| formula | symmetry | system | theory | remark | V/N [A^3/atom] | observed |
|---|---|---|---|---|---|---|
| Au1 Ba1 Ga2 | R3̄m | - | r2SCAN | - | 25.5 | - |
| Mo7Co | Im-3m | - | r2SCAN+rVV10 | - | 15.1 | - |
| CdO | I4/m | - | r2SCAN | - | 19.3 | CdO (Fm-3m): volume = 12.94 Å³/atom (diffraction) |
| Mn1 Pt7 | Fm3̄m | - | r2SCAN | - | 15.2 | - |
| Ce2Sm2C2Br2Cl3 | C2/m | - | r2SCAN+rVV10 | - | 25.1 | - |
| Co1 Np1 Pt1 | Imma | - | r2SCAN | - | 17.4 | - |
| orthorhombic copper germanate | - | - | r2SCAN+U+rVV10 | - | 11.6 | volume = 11.95 Å³/atom (diffraction) |
| carbon ditelluride (CTe₂) | P4₂/mnm | - | PBEsol+D3(BJ) | - | 28.0 | - |
| Ge1 O6 Sr2 Zr1 | Fm3̄m | - | r2SCAN | - | 12.4 | - |
| Al1 Cu7 | Fm3̄m | - | optB88-vdW | - | 12.2 | - |
| Ba3Mg3Zn8 | Immm | - | r2SCAN | - | 23.8 | - |
| NbFeB4 | P6/mmm | - | r2SCAN | - | 8.4 | - |
| Sr2CaPd6PtB2 | R-3m | - | r2SCAN | - | 17.2 | - |
| USnN | P4/nmm | - | r2SCAN | - | 20.6 | - |
| Mg2 Pd1 Pt1 Si4 Sr2 | C222 | +2.25% (100) biaxial strain | PET-OMat-S (machine-learned potential) | - | 20.4 | - |
| SrSnS2 | Amm2 | - | rVV10 | - | 25.6 | - |
| copper niobate (CuNb₂O₆) | C2/m | - | r2SCAN | not the ground state | 12.1 | CuNb2O6 (Pbcn): volume = 11.26 Å³/atom (diffraction) |
| Cl5 H3 Ir1 K2 N1 | Pnma | - | r2SCAN | - | 20.1 | - |
| Mn3 Nb2 Sc1 | P4/mmm | - | r2SCAN | - | 17.2 | - |
| Na4 Sb1 Te8 Y3 | R3̄m | - | r2SCAN+rVV10 | - | 31.2 | - |
| N1 V3 | P6₃22 | - | HSE06 | - | 11.2 | - |
| Ag1 Cu2 Ga1 Te4 | I4̄2m | - | PBEsol | - | 26.8 | - |
| silver sulfide (Ag₂S) | Ama2 | - | r2SCAN | - | 22.5 | Ag2S (P21/c): volume = 18.90 Å³/atom (diffraction) |
| Au1 Cd2 In1 Se4 | Cm | - | PBEsol | - | 27.4 | - |